{"compound": "CrMnP", "space_group": "P-62m", "method": "r2SCAN", "unscreened Drude plasma frequency ħω_p [eV]": 2.08, "minimum unscreened plasma energy over polarizations [eV]": 1.81, "lowest plasmon energy [eV]": 19.75, "solar absorptance of an opaque sample [%]": 50, "luminous transmittance of a 10 nm thick film [%]": 29, "energy width ΔE of the hyperbolic window [eV]": 0.00}
{"compound": "RuV on amorphous SiO2", "method": "r2SCAN", "remark": "a learned potential made the glass", "metal gate effective work function [eV]": 4.084, "workfunction of the detached gate metal [eV]": 4.120}
{"compound": "InAl2P2As", "space_group": "I-4m2", "method": "GFN1-xTB (tight binding)", "lowest Γ-point phonon frequency excluding acoustic modes (imaginary reported as negative) [1/cm]": 58.74}
{"compound": "BaCaTi2O6", "space_group": "Amm2", "method": "r2SCAN", "maximum polar-mode LO frequency ωLO [1/cm]": 823}
{"compound": "Y6NiI10", "space_group": "P-1", "method": "r2SCAN+rVV10", "bulk elastic modulus [GPa]": 22}
{"compound": "Cd5Zn(OH)S5Cl", "space_group": "Pm", "system": "(001) surface", "method": "r2SCAN+rVV10", "CBM depth below vacuum (semi-local functional) [eV]": 5.42, "depth of the valence band maximum below the vacuum level in semilocal DFT [eV]": 7.22}
{"compound": "C4H2CdN2O2", "space_group": "C2/c", "method": "r2SCAN+rVV10", "C46 [GPa]": -8.9}
{"compound": "LaMg11Ni", "space_group": "C2/m", "method": "r2SCAN", "cell volume per atom [Å3/atom]": 22}
{"compound": "YPd2B2C", "space_group": "I4/mmm", "method": "r2SCAN", "Y 4d PDOS at EF (states/eV/Y atom)": 0.77, "Pd 4d PDOS at EF (states/eV/Pd atom)": 0.39, "B 2p PDOS at EF (states/eV/B atom)": 0.31, "C 2p PDOS at EF (states/eV/C atom)": 0.13}
{"compound": "laurionite-type Sr(OH)I", "method": "r2SCAN", "mean phonon frequency ⟨ω⟩ for Sr atoms [1/cm]": 113, "mean phonon frequency ⟨ω⟩ for O atoms [1/cm]": 355, "mean phonon frequency ⟨ω⟩ for H atoms [1/cm]": 1554, "mean phonon frequency ⟨ω⟩ for I atoms [1/cm]": 63}
{"compound": "LaCo2Ge2", "space_group": "I4/mmm", "system": "on the lattice of LaAu2Ge2", "method": "mBEEF", "density of states within about 0.2 eV of the Fermi energy [states/eV per atom]": 0.571, "near-EF spin polarization [%]": -11.37, "maximum spin magnetic moment on a single atom [Bohr magnetons]": 1.562}
{"compound": "FeCu2Al7", "space_group": "P4/mnc", "system": "(100) surface, ending in Cu over 2 Al", "method": "r2SCAN", "work function [eV]": 4.5}
{"compound": "Ru2GaB", "space_group": "C2/c", "system": "Cu dopant on a Ru site (Cu_Ru), sublattice concentration 1/12", "method": "r2SCAN", "cell parameter a [Å]": 2.955, "lattice parameter b [Å]": 10.88, "lattice constant c [Å]": 5.875, "average nearest-neighbor distance at the 3-coordinate dopant site [Å]": 2.198, "relative variation of the volume per atom [%]": -0.088}
{"compound": "tetragonal SiS2", "method": "PBEsol", "hole effective mass (harmonic mean over directions) [m₀]": 1.030}
{"compound": "CsBaP", "space_group": "P4/nmm", "method": "HSE06", "calculated band gap [eV]": 1.6}
{"compound": "Hf2Se", "space_group": "P63/mmc", "method": "r2SCAN", "cell volume per atom [Å3/atom]": 21}
{"compound": "Ag5Te4", "space_group": "Pmm2", "method": "r2SCAN", "calculated density [g cm⁻³]": 7.32, "energy relative to competing phases [meV atom⁻¹]": 69, "cohesive energy [eV per atom]": 2.62, "total DOS at the Fermi energy [per eV per atom]": 0.54}
{"compound": "SrAlSi", "space_group": "Cmcm", "system": "constrained to the CaAlSi lattice", "method": "optB86b-vdW", "density of states within about 0.2 eV of the Fermi energy [states/eV per atom]": 0.506}
{"compound": "MgCdPbZnSe4", "space_group": "I-4", "method": "PBEsol+U", "hole effective mass (harmonic mean over directions) [m₀]": 0.598, "mixing energy relative to Mg2PbZnSe4 and Cd2PbZnSe4 in the I-42m structure [meV atom⁻¹]": 0.735}
{"compound": "ZrCo2Ni4", "space_group": "I4/mmm", "method": "r2SCAN + SOC", "mL(Co) with spins along the c direction [Bohr magnetons]": 0.075, "mL(Ni) with spins along the c direction [Bohr magnetons]": 0.028, "orbital moment of Co for a-axis magnetisation [Bohr magnetons]": 0.067, "orbital moment of Ni for a-axis magnetisation [Bohr magnetons]": 0.027}
{"compound": "PtPdNi4", "space_group": "F-43m", "method": "mBEEF", "remark": "doubtful: the cell isn't fully relaxed", "net magnetization [μ_B/atom]": 0.5}
{"compound": "Hf2Ge", "space_group": "I4/mcm", "system": "+0.8% biaxial strain in the (110) plane", "method": "EV93", "calculated band gap [eV]": 0.0, "experiment": "unstrained Hf2Ge (I4/mcm): band gap = 0 eV (metallic, no gap)"}
{"compound": "SmHoO2Se", "space_group": "P21/m", "method": "r2SCAN", "cell volume per atom [Å3/atom]": 19}
{"compound": "Na3MnSb2Se6", "space_group": "C2/m", "method": "r2SCAN", "ρλ along the worst axis [×10⁻¹⁶ Ω m²]": 103, "current spin polarisation P [%]": 27}